LiAg₃ [Pm-3m, no. 221] by r2SCAN+D4 -> cell volume per atom 16.3 Å³/atom
YCoSn [Pnma, no. 62] by r2SCAN, from the Fermi surface -> mean plasma energy ħω_p 1.54 eV
Nb₂CoB₂H [P4/mbm, no. 127] by r²SCAN -> total magnetic moment per atom 0.00 Bohr magnetons per atom
tetragonal perovskite PbTiO₃, at 8 GPa by GGA-PBEsol -> minimum optical phonon frequency ω_min at the Γ point (imaginary modes negative) 47.73 cm^-1, mean phonon thermal conductivity κph at a temperature of 300 K 4.668 W/m·K, phonon thermal conductivity κph in the plane normal to c at 300 K 5.264 W/m·K, c-axis phonon thermal conductivity κph at T = 300 K 3.475 W/m·K, κl,avg (300 K, no isotope scattering) 4.683 W/m·K; vs measured: PbTiO3 (P4mm) at ambient pressure: thermal conductivity 2 W/(m K) (single crystal)
BeZnSeTe [R3m, no. 160], uniaxial [0001] strain of +3% by GGA-PBEsol -> calculated band gap 1.32 eV
EuBPO5 [P3121] by r²SCAN -> D_calc 4.92 g cm⁻³, ΔE vs. competing phases -8 meV per atom, cohesive energy of the solid 6.08 eV/atom
LiAgNi₂F₆ [Immm, no. 71] by r²SCAN -> D_calc 5.14 g cm⁻³, ΔE vs. competing phases 35 meV per atom, cohesive energy of the solid 4.09 eV/atom
O3-type NaCoO₂ by PET-OMat-S (machine-learned potential) -> mean phonon thermal conductivity κph at a temperature of 300 K 26.17 W/m·K, phonon thermal conductivity κph in the plane normal to c at 300 K 34.15 W/m·K, c-axis phonon thermal conductivity κph at T = 300 K 10.22 W/m·K, κl,avg (300 K, no isotope scattering) 26.20 W/m·K; vs measured: thermal conductivity 37 W/(m K) (in the basal plane, 300 K)
3C-SiC [F-43m, no. 216], uniaxial [110] strain of +1% by r²SCAN -> harmonic mean of the directional hole effective masses 0.473 m_e, strain energy 1.214 meV per atom, uniaxial stress (tension positive) 4.746 GPa; vs measured: unstrained SiC (3C, F-43m): hole mass 0.45 m_e
GaGe₃Te [R-3m, no. 166] by HSE -> calculated band gap 0.74 eV
akimotoite (MgSiO3) [R-3] by HSE06@PBE -> calculated band gap 8.00 eV; vs measured: MgSiO3 (enstatite, Pbca): band gap 8.8 eV (300 K, normal-incidence specular reflectance)
MgGeN₂ [P3m1, no. 156] by GW (G0W0@PBE) -> calculated Eg (direct) 1.287 eV; vs measured: MgGeN2 (Pna21): band gap 4.28 eV (film, optical transmittance)
InAuPdSn [P3m1, no. 156] by GGA-PBE -> cell volume per atom 22.2 Å³/atom
RbYS2 [R-3m] by r²SCAN -> D_calc 3.61 g cm⁻³, ΔE vs. competing phases -200 meV per atom, cohesive energy of the solid 4.85 eV/atom
COS [R3m, no. 160] by r2SCAN+D4 -> calculated direct gap Eg^dir 5.27 eV
Sc₄TaN₅ [R-3m, no. 166] by r²SCAN -> D_calc 6.43 g cm⁻³, ΔE vs. competing phases 50 meV per atom, density of states at the Fermi energy 0.17 per eV per atom
rhombohedral Ni3Se2 [R32] by PET-OMAD-S (machine-learned potential) -> shear modulus (VRH average) 51.92 GPa, Young's modulus (Voigt–Reuss–Hill average) 136.1 GPa, elastic stiffness coefficient c11 204.4 GPa, elastic stiffness coefficient c12 110.2 GPa, elastic stiffness coefficient c13 65.40 GPa, elastic stiffness coefficient c33 196.6 GPa
CuAlTi2O6 [R3] by WC -> calculated Eg (direct) 1.115 eV
ZrHf3O8 [C222] by GGA-PBE (remark: doubtful) -> harmonic mean of the directional hole effective masses 1.863 m_e
As₂Te₉Cl₄ [C2, no. 5] by r2SCAN+D4 -> cell volume per atom 34.7 Å³/atom
K₂MgPdF₆ [C2/m, no. 12] by the Bethe-Salpeter equation (on r2SCAN's bands) -> S1 exciton binding energy (BSE) 4.638 eV, splitting between the lowest singlet and the first non-dark singlet 3603 meV, singlet–triplet energy gap ΔEST 598.3 meV
SiO2: α-quartz with 1 Al, 1 C and 3 H added, and 2 Si removed, in charge state −1, structure c29a09 by PBEsol -> E − E_initial 0.00 eV
Na3Y(BO3)2 [P212121] by r²SCAN -> cell volume per atom 12.2 Å³/atom; vs measured: Na3Y(BO3)2 (P21/c): volume 12.17 Å³/atom (diffraction)
A15 V₃Si by r²SCAN -> cell volume per atom 12.8 Å³/atom; vs measured: volume 13.30 Å³/atom (diffraction)
1T-TiSe₂, sheet, layer count 1 by LDA -> energy of cleavage 0.30 J m⁻²
LiNiO₂ [C2/m, no. 12] by r2SCAN+U -> total magnetic moment per atom 0.00 Bohr magnetons per atom
Cs₂HfI₆ [Fm-3m, no. 225] by r2SCAN+rVV10 -> total magnetic moment per atom 0.00 Bohr magnetons per atom
V2B4O7(BO3) [P321] by GGA-PBE -> largest local moment 1.85 Bohr magnetons, saturation magnetic polarisation Js 0.37 T, magnitude of the spin polarization at the Fermi level 100 %, energy by which FM order is favored over the best competing order 0.0 meV per magnetic atom
CsCrI₃ [C2/c, no. 15] by r2SCAN+rVV10 -> electron effective mass m* 2.93 m_e
BaCo₂Ge₂O₇ [C2/c, no. 15] by r²SCAN (remark: the magnetic order is undecided) -> largest local moment 2.48 Bohr magnetons, saturation magnetic polarisation Js 0.00 T, energy by which FM order is favored over the best competing order -12 meV per magnetic atom
ScAlN₂ [R3m, no. 160], uniaxial [1-100] strain of +1.6% by BLYP (remark: doubtful) -> electron effective mass m* 2.02 m_e
WS₂ [P6₃/mmc, no. 194], sheet, layer count 1 by MACE-MPA-0+D3(BJ) (machine-learned potential) -> energy of cleavage 0.54 J m⁻²